Task: estimate the r2SCAN meta-GGA result for rhombohedral NbScMg2O6 (R3, no. 146).
Answer: vibrational frequency with the highest IR intensity 407 cm⁻¹, intensity of the strongest infrared line 1591 km/mol, infrared intensity sum 11476 km/mol and largest ωLO among the polar modes 791 cm⁻¹

Task: estimate the r²SCAN+rVV10 result for tetragonal BiSrCs (P4/nmm, no. 129).
Answer: V/N 49.2 A^3/atom

Task: estimate the r2SCAN meta-GGA result for rhombohedral Ga5Ba6O (R-3c, no. 167).
Answer: Ba-site Vzz -6.04 ×10²¹ V/m², barium electric field gradient (EFG) asymmetry parameter 0.46, modulus of the barium nuclear quadrupole coupling e²Qq/h 34.5 MHz, highest NQR transition frequency for Ba 17.8 MHz, O-site Vzz 0.63 ×10²¹ V/m² and oxygen electric field gradient (EFG) asymmetry parameter 0.00

Q: What does r2SCAN meta-GGA give for orthorhombic ZrZnSr2S5 (Cmc21, no. 36) (at T = 300 K)?
A: The median group velocity of heat-carrying phonons along the direction of highest thermal conductivity is 1.7 km/s and the median phonon scattering time for heat-carrying modes in the direction of best heat conduction is 3.1 ps.

Q: What does r²SCAN+U give for monoclinic GaFeSbO6 (C2/c, no. 15)?
A: The electron band mass is 1.40 m₀.

Task: estimate the r2SCAN meta-GGA result for orthorhombic SnGa4S7 (Pmn21, no. 31).
Answer: Sn-site Vzz -14.7 ×10²¹ V/m² and tin electric field gradient (EFG) asymmetry parameter 0.49

Task: estimate the r2SCAN meta-GGA result for Sc3Zn2Al (P4/mmm).
Answer: ΔEf -0.43 eV per atom

Q: What does r²SCAN+D3(BJ) give for InTe (C2/m) (on the lattice of InSe)?
A: The nearest-neighbor distance averaged over all atoms is 2.727 Å and the mean distance between the tellurium site and the 3 closest atoms is 2.768 Å.

Q: What does rVV10 give for monoclinic MoSe2 (C2/m, no. 12)?
A: The bulk elastic modulus is 49 GPa.
Experimentally, MoSe2 (2H, P63/mmc) has a bulk modulus of 45.7 GPa (high-pressure X-ray diffraction).

Task: estimate the PET-OMAD-S (machine-learned potential) result for K2Pb2S3 (C2/m).
Answer: ΔEf -0.79 eV per atom

Q: What does r²SCAN+rVV10 give for tetragonal Pt6IrMn (I4/mmm, no. 139)?
A: The magnetization M is 0.00 μ_B/atom.

Task: estimate the r²SCAN+D3(BJ) result for CB4Cl6O (R3m) (at 1 GPa).
Answer: calculated band gap 4.43 eV

Q: What does r2SCAN meta-GGA give for orthorhombic RhP (Pnma, no. 62)?
A: The C_abs/V of a small sphere in water (400–700 nm) is 9.3 μm²/μm³ and the C_abs/V of a small sphere in water (700–1350 nm) is 6.4 μm²/μm³.

Q: What does an index that was given by hand give for triclinic SbTe2Se6 (P-1, no. 2) (gap: HSE06, wavelength: 193, period: 100, width: 30, height: 150) (remark: with an index that was given by hand)?
A: The WGP extinction ratio at 193 nm is 12.7 dB, the WGP transmittance at 193 nm is 28 %, the film n at 193 nm is 1.05 and the film k at 193 nm is 2.12.

Q: What does r²SCAN+rVV10 shifted to the HSE06 gap give for Rb2GeS3 (C2/m)?
A: The lowest photon energy with direct absorption coefficient α_dir ≥ 1 μm⁻¹ is 3.78 eV, the calculated absorption onset relative to the band gap is 0.39 eV, the lowest photon energy with direct absorption coefficient α_dir ≥ 10 μm⁻¹ is 4.38 eV, the absorption coefficient at 589 nm from direct transitions is 0.00 per μm and the ideal solar cell efficiency η (thickness L = 0.5 μm, direct absorption) is 0.3 %.

Task: estimate the HSE06 hybrid DFT result for titanite-type NaTiO5P.
Answer: calculated smallest valence-to-conduction band separation at the same k-point 4.96 eV and calculated band gap with SOC 4.92 eV

Task: estimate the r2SCAN meta-GGA result for Ba2Ag3ZnAl4 (P-4m2).
Answer: Ba-site Vzz 2.12 ×10²¹ V/m², barium electric field gradient (EFG) asymmetry parameter 0.30, modulus of the barium nuclear quadrupole coupling e²Qq/h 12.1 MHz, highest NQR transition frequency for Ba 6.14 MHz, Zn-site Vzz -1.09 ×10²¹ V/m² and zinc electric field gradient (EFG) asymmetry parameter 0.00

Q: What does r2SCAN meta-GGA give for monoclinic ReNbCe2N6 (P21/c, no. 14)?
A: The Re–N nearest-neighbor distance is 1.99 Å, the Nb–N nearest-neighbor distance is 2.06 Å and the Ce–N nearest-neighbor distance is 2.37 Å.

Q: What does HSE06 + SOC give for the Si0.5625Ge0.40625Sn0.03125/Si heterojunction, pseudomorphic on Si0.09375Ge0.90625(001)?
A: The conduction band step from Si0.5625Ge0.40625Sn0.03125 to Si is -0.413 eV, the valence band step from Si to Si0.5625Ge0.40625Sn0.03125 is 0.211 eV, the calculated energy gap of Si0.5625Ge0.40625Sn0.03125 is 0.729 eV and the calculated energy gap of Si is 0.527 eV.

Q: What does r2SCAN meta-GGA give for the (112) tetragonal BeZnSi2N4 surface (I-4, no. 82) (remark: may be polar)?
A: The surface energy σ is 3.01 J m⁻².

Task: estimate the DFT-LDA result for monoclinic CuBaBSe3 (C2/m, no. 12) (remark: doubtful: it includes the strain energy of another functional's geometry).
Answer: ΔEf -0.66 eV per atom

Q: What does r2SCAN meta-GGA give for orthorhombic MoErB4 (Pbam, no. 55)?
A: The ΔEf is -0.70 eV per atom.

Q: What does r²SCAN+rVV10 give for PtIn2 (111) [Fm-3m] on a TiS2 (0001) [P-3m1] substrate?
A: The shortest nearest-neighbour distance across the interface is 2.53 Å and the interfacial dipole shift is -1.65 eV.

Task: estimate the HSE06 + SOC result for conduction electrons in orthorhombic CaBaSi (Pnma, no. 62).
Answer: Seebeck coefficient S at T = 600 K and doping concentration 1e+18 cm⁻³ -458 uV/K, Seebeck coefficient S at T = 600 K and doping concentration 1e+19 cm⁻³ -270 uV/K, Seebeck coefficient S at T = 600 K and doping concentration 1e+20 cm⁻³ -115 uV/K and Seebeck coefficient S at T = 600 K and doping concentration 1e+21 cm⁻³ -57 uV/K

Task: estimate the r2SCAN meta-GGA result for tetragonal Pt2NiCo (P4/mmm, no. 123).
Answer: modulus of the nickel nuclear quadrupole coupling e²Qq/h 7.66 MHz and highest NQR transition frequency for Ni 3.83 MHz

Q: What does HSE06 hybrid DFT give for tetragonal AmTh4O10 (I4/mmm, no. 139)?
A: The calculated band gap is 1.63 eV.

Q: What does MACE-MPA-0 (machine-learned potential) give for tetragonal RuNb2 (I4/mmm, no. 139)?
A: The Voigt–Reuss–Hill shear modulus is 54.04 GPa, the Hill-averaged Young's modulus is 150.2 GPa, the single-crystal elastic constant C11 is 287.5 GPa, the single-crystal elastic constant C12 is 195.9 GPa, the single-crystal elastic constant C13 is 175.3 GPa and the single-crystal elastic constant C33 is 385.2 GPa.

Task: estimate the PBE0 result for the H–vacancy complex (H_i–v_Al) in θ-Al2O3.
Answer: binding energy Eb (v_Al^{0} + H_i^{+1} → (v_Al-H_i)^{+1}, isolated defects minus complex) 0.94 eV, binding energy Eb (v_Al^{-1} + H_i^{+1} → (v_Al-H_i)^{0}, isolated defects minus complex) 1.79 eV and binding energy Eb (v_Al^{-2} + H_i^{+1} → (v_Al-H_i)^{-1}, isolated defects minus complex) 2.66 eV

Q: What does r²SCAN+rVV10 give for Li (110) [Im-3m] on an AlN (10-10) [P63mc] substrate?
A: The shortest nearest-neighbour distance across the interface is 1.91 Å and the interfacial dipole shift is -0.585 eV.

Q: What does r²SCAN+rVV10 give for C12H12GdNaO12 (C2221)?
A: The Gd 5d PDOS per atom integrated over occupied states is 1.2, the barycentre of the filled part of the Gd 5d band referenced to the valence band edge Ev is -4.07 eV, the Gd 4f PDOS per atom integrated over occupied states is 7.1, the barycentre of the filled part of the Gd 4f band referenced to the valence band edge Ev is -2.66 eV, the H 1s PDOS per atom integrated over occupied states is 0.5 and the barycentre of the filled part of the H 1s band referenced to the valence band edge Ev is -5.87 eV.

Q: What does MACE-MPA-0+D3(BJ) (machine-learned potential) give for monoclinic C4H9PO4S (Pc, no. 7) (uniaxially strained by +2% along [001])?
A: The V/N is 11.3 A^3/atom.

Q: What does r2SCAN meta-GGA give for the (11-20) rhombohedral TlLaSeTe surface (R3m, no. 160) (4.5 Å thick layer)?
A: The E_vac − E_VBM is 5.08 eV.